Computed values

We ran r2SCAN on K at an interstitial site in glassy Al0.5N0.5 (site-averaged, EF at the VBM, referenced to bcc K) (remark: the same calculation in HSE06 failed its lab check in oxides; a learned potential made the glass) and found that its formation energy of the defect with charge +1 is 1.37 eV and its formation energy of the defect with charge 0 is 3.66 eV.
We ran r2SCAN+rVV10 on orthorhombic KPbPS4 (Pnma) and found that its principal EFG component Vzz at the K site is 1.74 ×10²¹ V/m², its ηQ(K) is 0.25, its unsigned quadrupole coupling constant (QCC) of K is 2.54 MHz, its highest ν_NQR(K) is 1.28 MHz, its principal EFG component Vzz at the Pb site is 15.0 ×10²¹ V/m² and its ηQ(Pb) is 0.52.
We ran r2SCAN on tetragonal Ba2PdAl4Si3 (P-4m2) and found that its unsigned quadrupole coupling constant (QCC) of Pd is 113 MHz and its highest ν_NQR(Pd) is 33.8 MHz.
We ran r2SCAN with HSE06 band edges on an O substitutional on F in orthorhombic Sr2BN2F (Pnma) (optimal growth conditions for forming the defect) (remark: further charges may be stable) and found that its charge-state 0 formation energy (EF at the VB maximum) is 2.05 eV and its charge-state -1 formation energy (EF at the VB maximum) is 2.66 eV.
When Pt at an interstitial site in glassy O0.6364La0.1818Si0.1818 is calculated with HSE06 (remark: this method missed its lab check; a learned potential made the glass), the standard deviation over sites of the vertical charge transition level above the VBM, charge +3 to +2 is 0.39 eV, the standard deviation over sites of the vertical charge transition level above the VBM, charge +2 to +1 is 0.28 eV, the standard deviation over sites of the vertical charge transition level above the VBM, charge +1 to +2 is 0.32 eV, the standard deviation over sites of the vertical charge transition level above the VBM, charge +1 to 0 is 0.27 eV and the standard deviation over sites of the vertical charge transition level above the VBM, charge 0 to +1 is 0.22 eV.
We ran Eliashberg theory (on r2SCAN's linear response, with PBEsol's spin-orbit correction) on YMg2Pt (Cmcm) and found that its Sommerfeld constant from r2SCAN with any spin-orbit coupling correction included is 6.87 mJ/(mol K²), its r2SCAN superconducting critical temperature from the anisotropic Eliashberg equations with any spin–orbit coupling (SOC) correction applied is 0.0 K, its electron-phonon coupling constant λ is 0.34, its superconducting Tc within the isotropic approximation to Eliashberg theory is 0.0 K, its λep⟨(ħω)²⟩ in r²SCAN, including any correction for spin–orbit coupling is 94 meV² and its logarithmic average phonon frequency ω_log in r2SCAN, including any spin-orbit correction is 12.6 meV.
When monoclinic Y6BiSb3Te2 (C2/m) is calculated with r2SCAN+rVV10, the bulk modulus K is 66 GPa.
We ran PBEsol+DMFT on CaPdO3 (P63/mmc) and found that its maximum long-time d-shell magnetic moment in the paramagnetic phase is 0.040 Bohr magnetons and its largest instantaneous d-shell moment m_inst is 1.105 Bohr magnetons.
When monoclinic Tl2Sm2NpS6 (C2/m) is calculated with r2SCAN+rVV10, the electron effective mass along the a axis is 2.7 m_0, the me* along b is 3.2 m_0 and the electron effective mass perpendicular to the ab plane is 24 m_0.
We ran r2SCAN with HSE06 band edges on an O-site vacancy in rhombohedral Bi6SeO12 (R-3) (18f lattice site located at 0.04, 0.16, 0.89) (remark: further charges may be stable) and found that its (0/+2) thermodynamic transition level above the valence band edge is 1.17 eV and its (0/+2) thermodynamic transition level below the conduction band edge is 1.86 eV.
We ran r2SCAN with spin–orbit coupling on RbFe2Te3 (Cmcm) and found that its iron orbital moment m_orb for the [1 0.02 0] spin direction is 0.104 Bohr magnetons and its mL(Fe) with spins along the c direction is 0.107 Bohr magnetons.
We ran PBEsol on RbKZn2P2 (P-3m1) and found that its bulk modulus K is 41 GPa.
When cubic Nb(100) on top of tetragonal NbP(001) is calculated with r2SCAN+rVV10, the minimum distance across the interface d_min is 2.67 Å.
When monoclinic Sr6PdP2N (P2_1/c) is calculated with r2SCAN+rVV10 shifted to the HSE06 gap, the calculated optical absorption onset relative to Eg is 0.12 eV, the direct-transition absorption onset at α = 10 × 10⁴ cm⁻¹ is 0.85 eV, the direct-transition absorption coefficient α(589 nm) is 22 per μm and the ideal solar conversion efficiency of a 0.5 micron thick PV cell without phonon-assisted absorption is 8.3 %.
As measured, In2O3 (R-3c) has a volume of 12.61 Å³/atom (diffraction). When hexagonal indium(III) oxide (P6_3/mmc) is calculated with PET-MAD-S 1.6 (machine-learned potential), the average volume per atom is 13.4 Å3/atom.
We ran r2SCAN on tetragonal Sr2Ca2AsBiO (I4mm) (+1.5% isotropic strain within the (110) plane) and found that its out-of-plane strain normal to (110) is -0.526 %.
When monoclinic Tl2PbNi2O6 (C2/m) is calculated with r2SCAN+U, the Tl 6s contribution to N(EF) in states per eV per Tl atom is 0.48, the Tl 6p contribution to N(EF) in states per eV per Tl atom is 0.042, the Pb 6s contribution to N(EF) in states per eV per Pb atom is 0.044, the Pb 6p contribution to N(EF) in states per eV per Pb atom is 0.032, the Ni 3d contribution to N(EF) in states per eV per Ni atom is 0.087 and the O 2p contribution to N(EF) in states per eV per O atom is 0.25.
When V9Cu (Cmmm) is calculated with r2SCAN, the average interband contribution to Im(ε) in the 800–2500 nm range is 35.
When orthorhombic niobium(V) oxide (P2_12_12_1) (T = 300 K) is calculated with r2SCAN, the median phonon MFP for thermal transport is 21 nm, the median phonon group velocity (heat-carrying modes) is 2.5 km s⁻¹ and the median lifetime of heat-carrying phonons is 8.3 ps.
When tetragonal Ag3PdAl3 (I4mm) is calculated with PBEsol (remark: doubtful: the cell and its end members may not have kept one structure), the mixing energy relative to Ag4Al3 and Pd4Al3 in the Immm structure is -34.36 meV per atom.
We ran r2SCAN on monoclinic Na2MgZrS4 (P2/m) and found that its valence-band hole effective mass at an angle of 2° to a is 0.57 m_0, its effective hole mass parallel to b is 1.1 m_0 and its mh* (2° from c*) is 6.5 m_0.
We ran r2SCAN on a (100)-oriented surface of mitscherlichite (K2CuCl4·2H2O) (terminated by 2 Cl over 2 H) and found that its m_loc of the uppermost Cu sites is 0.65 Bohr magnetons.
We ran r2SCAN+rVV10 shifted to the HSE06 gap on triclinic NaCuCl3 (P-1) and found that its n (λ = 589 nm, E at 39° to a) is 1.65, its n (λ = 589 nm, E at 28° to b) is 1.90 and its n at 589 nm along the indicatrix axis 24° from the crystallographic c axis is 2.05.
When RbK2LaCl6 (R3) (+4.5% uniaxial strain along [0001], other dimensions held) is calculated with PBEsol, the wavenumber of the lowest-lying optical phonon at the Brillouin zone centre (negative if imaginary) is 50.17 1/cm, the average electronic part of the relative permittivity is 2.400, the mean long-wavelength refractive index is 1.549 and the birefringence (ne − no) is -0.001.
When tetragonal Lu4Pd5In (P4/mmm) is calculated with r2SCAN, the bulk modulus K is 112 GPa.
We ran r2SCAN+rVV10 on orthorhombic Y2AlSb (Amm2) and found that its principal EFG component Vzz at the Al site is -2.38 ×10²¹ V/m², its ηQ(Al) is 0.44, its unsigned quadrupole coupling constant (QCC) of Al is 8.45 MHz, its highest ν_NQR(Al) is 2.45 MHz, its principal EFG component Vzz at the Sb site is -7.64 ×10²¹ V/m² and its ηQ(Sb) is 0.32.
When ZrS2 on ZrSeS is calculated with r2SCAN+rVV10 with HSE06 band edges, the band offset CBM(top layer) − CBM(bottom layer) is -0.138 eV.
We ran r2SCAN on orthorhombic ZrTiRu (Cmcm) and found that its N(EF) is 0.75 per eV per atom.
We ran r2SCAN on trigonal Ag3In4 (P-3) and found that its closest Ag–Ag contact distance is 2.78 Å and its shortest Ag–In distance is 2.86 Å.
We ran r2SCAN with HSE06 band edges on largely disordered Pb3V on amorphous HfO2 with 2 O/nm² between them (remark: a learned potential made the glass; doubtful) and found that its p-type Schottky barrier height is 3.693 eV.
When Cr2RuB12 (Pnnm) is calculated with r2SCAN, the bulk modulus K is 267 GPa.
When the (20-1) monoclinic Sr4Nb5O15 surface (C2/m) is calculated with r2SCAN, the surface energy is 1.32 J/m².